When Rh2TeO6 (Pnnm) is calculated with r²SCAN+U, the bulk modulus B_0 is 210 GPa. When Sc2VO4 (C2/m) is calculated with r²SCAN+U, the bulk modulus B_0 is 140 GPa. We ran rVV10 on YRuZn4 (F-43m) and found that its bulk modulus B_0 is 109 GPa. We ran GGA-PBEsol on NaCaIrH6 (P4/nmm) and found that its bulk modulus B_0 is 39 GPa. We ran r2SCAN meta-GGA on ordered AgGaSe1.5S0.5 (C2) and found that its bulk modulus B_0 is 52 GPa. When Ir2ZnSi (P4/mmm) is calculated with r2SCAN meta-GGA, the bulk modulus B_0 is 237 GPa. We ran r2SCAN meta-GGA on Sc3Ge2 (R-3) and found that its bulk modulus B_0 is 80 GPa. When ScW2B4 (Immm) is calculated with PET-OMAD-S (machine-learned potential), the bulk modulus B_0 is 260 GPa. We ran r²SCAN+rVV10 on ordered In0.2Ga0.8As0.9P0.1 (P1) and found that its bulk modulus B_0 is 73 GPa. We ran r2SCAN meta-GGA on TiFe4Al8 (I4/mmm) and found that its bulk modulus B_0 is 126 GPa. When CH6F6N3P (R-3m) is calculated with r²SCAN+rVV10, the bulk modulus B_0 is 22 GPa. We ran r²SCAN+U on Mn2Ti3Sn(PO4)6 (R3) and found that its bulk modulus B_0 is 138 GPa. We ran r2SCAN meta-GGA on Sc3PtZn3Si2 (P-62m) and found that its bulk modulus B_0 is 113 GPa. When CrMoN2 (P63/mmc) is calculated with r2SCAN meta-GGA, the bulk modulus B_0 is 288 GPa. We ran r2SCAN meta-GGA on α-tin and found that its bulk modulus B_0 is 43 GPa. In the lab, it shows a bulk modulus of 42.6 GPa (α (diamond cubic)). When Pt4AuZn (P4/mmm) is calculated with r2SCAN meta-GGA, the bulk modulus B_0 is 223 GPa. When Fe2Pt3Cu (P4/mmm) is calculated with r2SCAN meta-GGA, the bulk modulus B_0 is 214 GPa. We ran r2SCAN meta-GGA on Fe2PtGe (P4/mmm) and found that its bulk modulus B_0 is 170 GPa. When BaSrAuN (Cmcm) is calculated with r²SCAN+rVV10, the bulk modulus B_0 is 49 GPa. We ran PET-OMat-S (machine-learned potential) on HfFePd6 (P4/mmm) (remark: not the ground state) and found that its bulk modulus B_0 is 167 GPa. We ran RPBE on vuorelainenite (MnV2O4) and found that its bulk modulus B_0 is 156 GPa. When CuSbAs2 (Pmn21) is calculated with r2SCAN meta-GGA, the bulk modulus B_0 is 66 GPa. When CuAuSi2 (P2/m) is calculated with r2SCAN meta-GGA, the bulk modulus B_0 is 99 GPa. When Y8PdGa2 (C2/m) is calculated with r2SCAN meta-GGA, the bulk modulus B_0 is 55 GPa. We ran r2SCAN meta-GGA on Ta2NiIr (I4/mmm) and found that its bulk modulus B_0 is 258 GPa. We ran r²SCAN+U+rVV10 on (NH3OH)2TiF6·2H2O (P21/c) and found that its bulk modulus B_0 is 30 GPa. We ran r2SCAN meta-GGA on Pd7Hg (Fm-3m) and found that its bulk modulus B_0 is 171 GPa. When Sr2RuSbO6 (P21/c) is calculated with r2SCAN meta-GGA, the bulk modulus B_0 is 167 GPa. We ran BLYP, Reuss's bound, as under hydrostatic pressure on BIBO (BiBO) (remark: it relaxed far from the starting structure) and found that its bulk modulus B_0 is 29 GPa. Measurements on it find a bulk modulus of 38 GPa (high-pressure powder XRD). When Nb2VC3 (C2/m) is calculated with r2SCAN meta-GGA, the bulk modulus B_0 is 283 GPa. When Ta3Ni4 (I4/mmm) is calculated with r2SCAN meta-GGA, the bulk modulus B_0 is 231 GPa. When AsP3 (Pm) is calculated with r²SCAN+rVV10, the bulk modulus B_0 is 48 GPa.